First-principles data

hexagonal K3Bi (space group P63/mmc)
functional: r²SCAN+rVV10
volume per atom: 44.1 Å3/atom
expt.: volume = 45.17 Å³/atom (diffraction)

La2O2Te (space group I4/mmm)
functional: HSE
volume per atom: 22.3 Å3/atom
expt.: volume = 22.26 Å³/atom (diffraction)

Sr3CaSe8 (space group P2), +0.8% uniaxial strain along [001]
functional: HSE
volume per atom: 28.6 Å3/atom

orthorhombic LuFeSi (space group Pnma)
functional: mBEEF
volume per atom: 15.6 Å3/atom

CuSbF6 (space group P-31c)
functional: r²SCAN
volume per atom: 14.1 Å3/atom

orthorhombic SrY2TiN4 (space group Cmcm)
functional: r²SCAN
volume per atom: 15.3 Å3/atom

monoclinic Li2TiO3
functional: r²SCAN
volume per atom: 8.8 Å3/atom
expt.: volume = 8.86 Å³/atom (diffraction)

monoclinic TeS2O8 (space group C2)
functional: r²SCAN+rVV10
volume per atom: 13.2 Å3/atom